We ran r2SCAN on Sc<sub>2</sub>ZrNi<sub>4</sub>Ge<sub>2</sub>Si<sub>2</sub> (Immm, #71) and found that its absolute value of the nuclear quadrupole coupling constant of zirconium is 4.69 MHz, its maximum zirconium nuclear quadrupole resonance (NQR) frequency is 1.39 MHz, its electric field gradient V<sub>zz</sub> at Ni is -2.38 ×10²¹ V/m², its EFG asymmetry parameter η at the Ni site is 0.50, its absolute value of the nuclear quadrupole coupling constant of nickel is 9.32 MHz and its maximum nickel nuclear quadrupole resonance (NQR) frequency is 4.84 MHz.
When Cs₃Bi₂UTe₆ (C2/m, no. 12) is calculated with r2SCAN+rVV10, the electron density-of-states effective mass is 0.96 m_0, the CB effective density of states at room temperature is 2.4e+19 cm^-3, the energy difference from the first conduction band to the next with the same spin is 0.20 eV, the hole eff. mass is 38 m_0, the effective hole mass for density of states calculations is 14 m_0 and the N<sub>v</sub> at room temperature is 1.3e+21 cm^-3.
We ran r2SCAN+rVV10 shifted to the HSE06 gap on C<sub>7</sub>H<sub>11</sub>Cl<sub>3</sub>O (P-1, #2) and found that its index of refraction at 589 nm for light polarized 37° from the c-axis is 1.58, its index of refraction at 57° to the b-axis for a wavelength of 589 nm is 1.65 and its refractive index for 589 nm light polarised at an angle of 32° to the a-axis is 1.70.
When Ce<sub>3</sub>Si<sub>2</sub>S<sub>8</sub>Cl (C2/c, #15) is calculated with r2SCAN, the heat of formation is -1.78 eV per atom.
When Ti<sub>4</sub>MnAu<sub>3</sub> (P4/mmm, #123) is calculated with HSE06 (remark: doubtful: it includes the strain energy of another functional's geometry), the heat of formation is -0.23 eV per atom.
We ran anisotropic Eliashberg theory in PBEsol on NbCuSi (P4/nmm, #129) and found that its anisotropic Eliashberg T<sub>c</sub> is 0.0 K.
When AgLaZnIn<sub>2</sub> (I4mm, #107) is calculated with r2SCAN+rVV10, the density of states N(E) averaged over approximately E<sub>F</sub> ± 0.2 eV is 0.465 states/eV per atom.
When V<sub>3</sub>MnPd<sub>12</sub> (P4/mmm, #123) is calculated with r2SCAN, the bulk modulus B<sub>0</sub> is 176 GPa.
When Y<sub>2</sub>Ge<sub>2</sub>O<sub>7</sub> (C2/m, #12) (+2% biaxial strain in the (001) plane, other dimensions held) is calculated with r2SCAN (remark: doubtful: two programs disagree under PBEsol), the lowest zone-centre optic mode frequency (negative when imaginary) is 56.13 1/cm.
We ran r2SCAN on Ba<sub>2</sub>Li (I4/mcm, #140) and found that its density of states N(E) averaged over approximately E<sub>F</sub> ± 0.2 eV is 1.546 states/eV per atom, its direction-averaged Drude plasma frequency is 2.326 eV, its ab-plane unscreened plasma frequency is 2.369 eV, its c-axis Drude plasma frequency is 2.239 eV, its directionally averaged resistivity–mean free path product is 26.11 10⁻¹⁶ Ω m² and its in-plane ρλ product is 26.01 10⁻¹⁶ Ω m².
When ordered Cs<sub>0.25</sub>Rb<sub>0.25</sub>K<sub>0.5</sub>CdAs (C2/m, #12) (-1.2% uniaxial strain along [001]) is calculated with PBEsol (remark: without LO-TO splitting), the top zone-centre optical mode is 207 1/cm.
We ran r2SCAN+rVV10 on K2Pb2TeS2 (C2/m) and found that its electron density-of-states effective mass is 0.59 m_0, its CB effective density of states at room temperature is 1.1e+19 cm^-3, its energy distance from the lowest conduction band to the next is 0.45 eV, its hole eff. mass is 0.86 m_0, its effective hole mass for density of states calculations is 2.2 m_0 and its N<sub>v</sub> at room temperature is 8.1e+19 cm^-3.
We ran r2SCAN+rVV10 on Na<sub>6</sub>TlSb<sub>4</sub> (C2/c, #15) and found that its heat of formation is -0.39 eV per atom.
When Ge on Si's site next to Sn on Si's site in α-quartz SiO2 (P3221) is calculated with r2SCAN, the (0/-) CTL above the VBM is 5.07 eV.
We ran PBEsol on Lu<sub>3</sub>Bi<sub>3</sub>Al<sub>2</sub>N (Fmm2, #42) and found that its ρ is 9.138 g cm⁻³, its average nearest-neighbor distance ⟨d<sub>NN</sub>⟩ is 2.645 Å, its length of lattice vector a is 6.920 Å, its lattice parameter b is 10.43 Å and its unit-cell parameter c is 12.28 Å.
We ran r2SCAN+rVV10 shifted to the HSE06 gap on Ca₃AsBr₂Cl (P4/mmm, no. 123) and found that its calculated optical absorption onset relative to E<sub>g</sub> is 0.02 eV, its lowest photon energy with direct absorption coefficient α<sub>dir</sub> ≥ 10 μm⁻¹ is 2.96 eV, its α at 589 nm (direct transitions only) is 0.00 per μm and its limiting efficiency of a 0.5-micrometre-thick solar cell based on the direct absorption spectrum is 11.8 %.
We ran r2SCAN on Hf<sub>6</sub>MnPt<sub>2</sub> (Amm2, #38) and found that its Hf 5d orbital occupancy per atom is 3.0, its occupied Hf 5d band center relative to the Fermi level is -2.06 eV, its Mn 3d orbital occupancy per atom is 6.0, its occupied Mn 3d band center relative to the Fermi level is -1.69 eV, its Pt 5d orbital occupancy per atom is 8.8 and its occupied Pt 5d band center relative to the Fermi level is -4.07 eV.
When MoCu<sub>5</sub> (R-3c, #167) is calculated with PBEsol, the density of states N(E) averaged over approximately E<sub>F</sub> ± 0.4 eV is 0.783 states/eV per atom.
When a neutral Ge-on-S antisite (site 1 of 3) in Ge8S3Te5 (Pm) (32-atom cell, from the pure elements) is calculated with PET-MAD-S 1.6 (machine-learned potential), the energy of formation is 1.57 eV.
When Cs2AgRhF6 (Fm-3m) (on the lattice of Cs2KRhF6) is calculated with r2SCAN, the lowest zone-centre optic mode frequency (negative when imaginary) is 63.01 1/cm, the ε<sub>∞</sub> (isotropic average) is 2.891, the static refractive index n(0) averaged over directions is 1.700 and the Δn (n<sub>e</sub> − n<sub>o</sub>) is 0.000.
We ran r2SCAN on Li<sub>2</sub>TiTaIr<sub>2</sub>Ga<sub>2</sub> (P-4m2, #115) and found that its Ti-3d N(E<sub>F</sub>) per eV per Ti atom is 2.01, its Ta-5d N(E<sub>F</sub>) per eV per Ta atom is 1.18, its Ir-5d N(E<sub>F</sub>) per eV per Ir atom is 0.58, its Ga-4s N(E<sub>F</sub>) per eV per Ga atom is 0.011 and its Ga-4p N(E<sub>F</sub>) per eV per Ga atom is 0.84.
We ran r2SCAN on Ti<sub>2</sub>Co<sub>3</sub>In (P-3m1, #164) (remark: metallic, and in good metals electrons carry most of the heat) and found that its bulk-to-shear modulus ratio is 1.75, its longitudinal sound velocity is 5.98 km s⁻¹, its speed of sound (transverse waves) is 3.40 km s⁻¹, its average sound speed v<sub>avg</sub> is 3.78 km s⁻¹, its θ<sub>Debye</sub> is 471 K and its minimum phonon thermal conductivity is 1.2 W/(m K).
When tetradymite-type Bi<sub>2</sub>Te<sub>2</sub>Se is calculated with r2SCAN+rVV10, the bulk modulus B<sub>0</sub> is 30 GPa. As measured, Bi2Te2Se (alloy, R-3m) has a bulk modulus of 38.3 GPa (synchrotron powder diffraction).
We ran r2SCAN with HSE06 band edges on Ta on Y's site in Y3TaO7 (C2221) (site 8c at 0.23 0.27 0.26) (remark: further charges may be stable) and found that its zero-phonon energy for hole capture at a centre of charge 0 is 3.71 eV, its relaxation energy for hole capture in charge state 0 is 1.12 eV, its mean phonon energy of the q → q + 1 hole-capture transition with q = 0 is 52 meV, its lower limit of the Huang-Rhys parameter for hole capture at q = 0 is 21.3 and its emission peak energy for radiative hole capture in charge state 0 is 2.59 eV.
When NaPtIrO<sub>4</sub> (Imma, #74) is calculated with r2SCAN, the mean atomic volume is 12.7 Å³ per atom.
When Zr<sub>5</sub>Si<sub>3</sub>B (P6<sub>3</sub>/mcm, #193) is calculated with r2SCAN, the real part of the dielectric function at 633 nm is 11 and the Im(ε) at 633 nm is 19.
When HfTaTeSSe2 (Pm) is calculated with HSE06, the density of states N(E) averaged over approximately E<sub>F</sub> ± 0.4 eV is 0.361 states/eV per atom.
We ran r2SCAN on Pb<sub>2</sub>Cu(BO<sub>3</sub>)<sub>2</sub> (P2<sub>1</sub>/c, #14) and found that its nearest-neighbour bond length d(B–O) is 1.37 Å, its nearest-neighbour bond length d(Cu–O) is 1.92 Å and its nearest-neighbour bond length d(Pb–O) is 2.42 Å.
When RbPb26Se26F (I4mm) is calculated with HSEsol, the magnetization M is 0.00 μ_B/atom.
We ran r2SCAN on Nb<sub>4</sub>WRh (P2/m, #10) and found that its interband ε<sub>2</sub> at 3 eV is 18 and its interband ε<sub>2</sub> at 5 eV is 17.
When rhombohedral beta-CuSCN is calculated with HSE06, the electronic dielectric constant is 4.02, the refraction index is 2.01, the birefringence is 0.463, the sub-bandgap reflectance is 0.112 and the electronic dipole polarizability is 8.13 Å³ per formula unit.
When Ba2Pd6AgGe (C2/m) is calculated with r2SCAN, the interband ε<sub>2</sub> at 0.5 eV is 26, the interband ε<sub>2</sub> at 0.75 eV is 22, the interband ε<sub>2</sub> at 1 eV is 17, the interband ε<sub>2</sub> at 1.25 eV is 14, the interband ε<sub>2</sub> at 1.5 eV is 19 and the interband ε<sub>2</sub> at 2 eV is 19.